First-principles data

Q: What does r2SCAN give for NiPd2B (Pmma)?
A: The energy above hull (E_hull) is 98 meV atom⁻¹, the atomization energy per atom is 4.92 eV per atom, the density of states at the Fermi level is 0.44 per eV per atom, the bare Sommerfeld coefficient is 4.16 mJ/(mol K²) and the calculated density is 10.14 g cm⁻³.

Q: What does r2SCAN give for Cu6ZnGa (P-6m2)?
A: The energy above hull (E_hull) is 0.0 meV atom⁻¹, the atomization energy per atom is 3.55 eV per atom, the density of states at the Fermi level is 0.29 per eV per atom, the bare Sommerfeld coefficient is 5.44 mJ/(mol K²) and the calculated density is 8.93 g cm⁻³.

Q: What does r²SCAN+U give for CaCr2O2(PO4)2 (Fddd)?
A: The energy above hull (E_hull) is 20 meV atom⁻¹, the density of states at the Fermi level is 0.10 per eV per atom, the bare Sommerfeld coefficient is 3.5 mJ/(mol K²) and the calculated density is 3.78 g cm⁻³.

Q: What does r²SCAN+rVV10 give for Ta2PdSe6 (C2/m)?
A: The energy above hull (E_hull) is 0.0 meV atom⁻¹, the atomization energy per atom is 4.93 eV per atom, the density of states at the Fermi level is 0.14 per eV per atom, the bare Sommerfeld coefficient is 2.97 mJ/(mol K²), the calculated density is 7.79 g cm⁻³ and the formation enthalpy with spin-orbit coupling is -0.781 eV per atom.
When it is measured, the Sommerfeld coefficient is 6.399 mJ/(mol K²) (by relaxation calorimetry, on a polycrystal).

Task: estimate the r2SCAN result for SmMn2Si2 (I4/mmm).
Answer: energy above hull (E_hull) 0.0 meV atom⁻¹, density of states at the Fermi level 0.67 per eV per atom, bare Sommerfeld coefficient 7.95 mJ/(mol K²), calculated density 6.06 g cm⁻³ and total mag. moment w/o 4f contribution 0.00 μB per formula unit

Task: estimate the r²SCAN+rVV10 result for PdTeSe (P3m1).
Answer: energy above hull (E_hull) 0.0 meV atom⁻¹, atomization energy per atom 3.56 eV per atom, density of states at the Fermi level 0.43 per eV per atom, bare Sommerfeld coefficient 3.06 mJ/(mol K²), calculated density 7.88 g cm⁻³ and formation enthalpy with spin-orbit coupling -0.337 eV per atom

Q: What does r²SCAN+U give for PuAmO3 (Pnma)?
A: The energy above hull (E_hull) is 84 meV atom⁻¹, the density of states at the Fermi level is 0.34 per eV per atom, the bare Sommerfeld coefficient is 4.00 mJ/(mol K²), the calculated density is 11.4 g cm⁻³ and the DOS at E_F with SOC is 0.81 per eV per atom.

Q: What does r2SCAN give for La2Ni4AlSi3 (P-4m2)?
A: The energy above hull (E_hull) is 15 meV atom⁻¹, the atomization energy per atom is 5.14 eV per atom, the density of states at the Fermi level is 0.68 per eV per atom, the bare Sommerfeld coefficient is 16.0 mJ/(mol K²) and the calculated density is 6.33 g cm⁻³.